Simulation summary

* (10-14) rhombohedral HfNbC2 surface [R-3m]: the study of adsorption in HSE06+D4 (starting from r2SCAN's structures) adsorption energy of H by HSE06+D4 -0.22 eV, adsorption energy of S by HSE06+D4 -1.27 eV, adsorption energy of H less that of S by HSE06+D4 1.05 eV
* cubic AlYAg2 [Fm-3m]: r2SCAN bulk modulus 92 GPa
* rhombohedral Tl3U3ZrS8 [R-3m]: r2SCAN+rVV10 states at the Fermi level 0.18 per eV per atom
* monoclinic RbBS3 [P21/c], Br_S, 4e site (0.06, 0.7, 0.87): DD-RSH-CAM transition level above valence band (+1/-1) 2.26 eV, transition level below conduction band (+1/-1) 2.41 eV
* triclinic GeVTe3 [P-1]: r2SCAN+rVV10 bulk over shear modulus 1.62, longitudinal sound speed 2.92 km/s, transverse sound speed 1.70 km/s, mean sound speed 1.88 km/s, Debye temperature 184 K, minimum lattice thermal conductivity 0.38 W/(m K)
* tetragonal In2AsP [P-4m2]: r2SCAN with spin–orbit coupling (remark: The undoped crystal's own electrons and holes change the coefficient by 10 μV/K or more up to 10¹⁸ per cm³ at 600 K and up to 10¹⁹ at 900 K, and the second set's often at heavier doping and lower temperature too. Those values hang on the gap, and on giving electrons and holes the same relaxation time. r2SCAN usually makes a gap too narrow. HSE06 gives these bands a gap of 0.81 eV) undoped conductivity over relaxation time (300 K) 4.3e-05 ×10¹⁸ per Ω m s, undoped conductivity over relaxation time (600 K) 0.020 ×10¹⁸ per Ω m s, undoped conductivity over relaxation time (900 K) 0.20 ×10¹⁸ per Ω m s
* bromoform (CHBr3) [P63], at 4 gigapascals: HSE06+BSE binding energy of the lowest direct exciton 1.115 eV, energy of the lowest bright exciton 4.059 eV, refractive index at 589 nm with excitons 2.191
* triclinic Ag2Te2S [P-1]: HSE03 density of states within about 0.4 eV of the Fermi level 0.362 states/eV per atom
* monoclinic Sr2AuP [P21/m]: r2SCAN+rVV10 formation energy -1.1 eV/atom
* monoclinic Sr2ZnGeS5 [C2/c]: r2SCAN magnetic moment 0.0 μB/atom
* orthorhombic ScMnAl [Imma]: r2SCAN log moment slope with log volume 0.86, hydrostatic bulk modulus 79.3 GPa
* orthorhombic CO2 [C2221]: PBEsol volume 8 Å³/atom [experimental value: CO2 (Pa-3): volume = 14.82 Å³/atom (150 K, diffraction)]
* Sc5Ge4 [Pnma], neutral Sc vacancy, site 4c at 0.21 0.25 0.0, Sc-rich: r2SCAN unrelaxed formation energy 3.21 eV, change of net moment 0.0 μB
* C18H8N4O2 [C2/m], at 1 GPa: rVV10 lowest optical phonon at the zone centre (negative if imaginary) 58.25 cm⁻¹
* SnTa2O6 [R3m]: r2SCAN with the gap of HSE06, with independent particles highest principal refractive index at 532 nm 2.42
* tetragonal Ti2Si2AsSe [P4mm]: r2SCAN resistivity times mean free path along worst axis 54.6 ×10⁻¹⁶ Ω m²
* ZrNCl/SnSe2 bilayer: HSE06 with r2SCAN's spin-orbit shift calculated lower sheet's gap 1.45 eV, calculated upper sheet's gap 2.88 eV
* Fd-3m MgAl2O4(100) on C2/m Al2O3(100): r2SCAN+rVV10 with HSE06 band edges valence offset (film less substrate) -0.71 eV, conduction offset (film less substrate) -0.07 eV
* orthorhombic In2O3 [Pnma]: r2SCAN electron mass (along a) 0.14 m_e, electron mass (along b) 0.16 m_e, electron mass (along c) 0.16 m_e [experimental value: In2O3 (Ia-3): electron mass = 0.3 m_e (crystalline)]
* Ti2CrNi [Fm-3m]: r2SCAN interband ε2 (0.5 eV) 105, interband ε2 (0.75 eV) 85, interband ε2 (1 eV) 60, interband ε2 (1.25 eV) 40, interband ε2 (1.5 eV) 37, interband ε2 (2 eV) 22
* RbNdMo2O8 [Pbcn]: r2SCAN formation energy -2.6 eV/atom
* tetragonal HfTiMoZn [P4mm]: r2SCAN nearest neighbours (Ti–Mo) 2.71 Å, nearest neighbours (Ti–Zn) 2.78 Å, nearest neighbours (Hf–Mo) 2.82 Å
* SrAg2Se2 [P-3m1]: r2SCAN+rVV10 shifted to the HSE06 gap calculated onset above band gap 0.05 eV, onset of direct absorption at 10 per μm 2.93 eV, direct absorption at 589 nm 5.4 per μm, efficiency of an ideal solar cell 0.5 μm thick by direct absorption 29.8 %
* hexagonal Sc3CoGa3Si2 [P-62m]: r2SCAN interband ε2 (0.5 eV) 19, interband ε2 (0.75 eV) 8.8, interband ε2 (1 eV) 20, interband ε2 (1.25 eV) 20, interband ε2 (1.5 eV) 24, interband ε2 (2 eV) 23